DFT results

According to PBEsol, InNbO4 (P2/c) has a volume of 12.1 Å³/atom. Experimentally, InNbO4 (P2/c) has a volume of 11.96 Å³/atom (diffraction).